formula	symmetry	functional	calculated band gap [eV]	experimental value
CsCl-type MgAu	-	WC	0.0	-
hexagonal BeRh<sub>2</sub>SiO<sub>6</sub>	P-6m2	r2SCAN meta-GGA	0.9	-
tetragonal YScN<sub>2</sub>	P4/mmm	HSE06 hybrid DFT	1.0	-
orthorhombic CuSe<sub>3</sub>Br	Pmna	DFT (PBE)	1.1	CuSe3Br (phase not stated): optical gap 2.0 eV (single crystal, 298 K, approximate value, spectral reflectance)
tetragonal Ta<sub>8</sub>HgSe	P4/nmm	r2SCAN+rVV10	0.0	-
CsCuCdS2	I-4m2	HSE06 hybrid DFT	2.3	-
orthorhombic lanthanum triiodide (LaI<sub>3</sub>)	Cmcm	DD-r2SCANH with spin-orbit coupling	3.0	band gap 3.3 eV
SnSi7	P-4m2	PW91	0.3	-
cubic PbZrO3	Pm-3m	HSE06 hybrid DFT	3.5	-
hexagonal lead(II) fluoride (PbF<sub>2</sub>)	P6<sub>3</sub>/mmc	r2SCAN+rVV10	4.5	PbF2 (cubic, Fm-3m): band gap 5.0 eV
hexagonal osmium (Os)	P6<sub>3</sub>/mmc	r2SCAN meta-GGA	0.0	band gap 0 eV (a metal, no gap)
Cs2AgSbCl6 double perovskite	Fm-3m	HSE06 hybrid DFT	2.2	-
orthorhombic CdThSe<sub>3</sub>	Cmcm	HSE06 hybrid DFT	1.7	-
orthorhombic NaBaInAs<sub>2</sub>	Cmc2<sub>1</sub>	HSE06 hybrid DFT	0.8	-
rhombohedral SrCdSe<sub>2</sub>	R3m	HSE06 hybrid DFT	1.9	-
trigonal CaZn<sub>2</sub>As<sub>2</sub>	P-3m1	DFT (PBEsol)	0.4	-